According to HSE, tetragonal EuGeN2 (I-42d) has a computed smallest valence-to-conduction band separation at the same k-point of 2.41 eV.
According to HSE06+D3, CuFeInO4 (P2/m) has a computed smallest valence-to-conduction band separation at the same k-point of 3.15 eV, a density of 6.19 g cm⁻³ and a decomposition energy (negative if stable) of 31 meV atom⁻¹.
At the HSE level, tetragonal K2O6PaTa (P4mm) shows a computed smallest valence-to-conduction band separation at the same k-point of 4.96 eV, a computed band gap with SOC of 4.77 eV and a computed minimum direct band gap with spin-orbit coupling of 4.92 eV.
At the CAM-B3LYP level, tetragonal CoCu2S4Sn (I-42m) (at the r2SCAN geometry) shows a computed smallest valence-to-conduction band separation at the same k-point of 4.26 eV.
At the r²SCAN+rVV10 level, monoclinic F7RuXe (P21/c) shows a computed smallest valence-to-conduction band separation at the same k-point of 1.94 eV and a computed band gap with SOC of 1.91 eV.
According to HSE, monoclinic MnRbTe3U (P21/m) has a computed smallest valence-to-conduction band separation at the same k-point of 0.94 eV.
At the HSE level, orthorhombic Ba2O7Ta2 (Imma) shows a computed smallest valence-to-conduction band separation at the same k-point of 4.74 eV, a computed band gap with SOC of 4.40 eV and a computed minimum direct band gap with spin-orbit coupling of 4.60 eV.
At the r²SCAN level, TaNbO5 (Pnma) shows a computed smallest valence-to-conduction band separation at the same k-point of 3.00 eV.
According to r²SCAN+rVV10, double perovskite Ba2NiO6W has a computed smallest valence-to-conduction band separation at the same k-point of 3.04 eV. As measured, it has a band gap of 3.2 eV (powder, UV-visible diffuse reflectance).
At the HSE level, cubic NiO (Fm-3m) shows a computed smallest valence-to-conduction band separation at the same k-point of 5.02 eV. Experimentally, NiO (R-3m) has a band gap of 4.0 eV (powder, O K-edge x-ray emission and absorption).
At the HSE level, tetragonal Cd2CuGaTe4 (I-42m) shows a computed smallest valence-to-conduction band separation at the same k-point of 1.33 eV, a density of 5.75 g cm⁻³ and a decomposition energy (negative if stable) of 21 meV atom⁻¹.
According to HSE, orthorhombic NpO6RbW (Imma) has a computed smallest valence-to-conduction band separation at the same k-point of 2.19 eV.
According to HSE, triclinic BeCrF6Sn (P1) has a computed smallest valence-to-conduction band separation at the same k-point of 4.05 eV and a computed band gap with SOC of 3.94 eV.
According to HSE, orthorhombic AgAsMoO6 (P212121) has a computed smallest valence-to-conduction band separation at the same k-point of 3.39 eV and a computed band gap with SOC of 3.26 eV.
At the HSE level, RbK2US4 (P2/m) shows a computed smallest valence-to-conduction band separation at the same k-point of 2.31 eV.
At the HSE level, rhombohedral O9Sc4Sr3 (R3) shows a computed smallest valence-to-conduction band separation at the same k-point of 5.13 eV.
According to HSE, tetragonal Cl5CuRbTl2 (I4/mcm) has a computed smallest valence-to-conduction band separation at the same k-point of 0.05 eV.
According to HSE, trigonal KO6Rb3Te2 (P-3) has a computed smallest valence-to-conduction band separation at the same k-point of 5.01 eV.
According to r²SCAN+rVV10, SrGdAuTe2Se (Cmcm) has a computed smallest valence-to-conduction band separation at the same k-point of 1.04 eV and a computed band gap with SOC of 0.86 eV.
According to HSE, monoclinic CaNa2O6Pd2 (C2/m) has a computed smallest valence-to-conduction band separation at the same k-point of 2.84 eV and a computed band gap with SOC of 2.62 eV.
According to HSE, rhombohedral BeK4P2 (R-3m) has a computed smallest valence-to-conduction band separation at the same k-point of 1.93 eV and a computed band gap with SOC of 1.89 eV.
At the HSE level, tetragonal LiLuOSe (P4/nmm) shows a computed smallest valence-to-conduction band separation at the same k-point of 3.46 eV and a computed band gap with SOC of 3.30 eV.
At the HSE level, Fe2ZrO5 (Cmcm) shows a computed smallest valence-to-conduction band separation at the same k-point of 3.71 eV.
At the HSE level, jervisite (NaO6ScSi2) shows a computed smallest valence-to-conduction band separation at the same k-point of 7.24 eV and a computed band gap with SOC of 7.07 eV.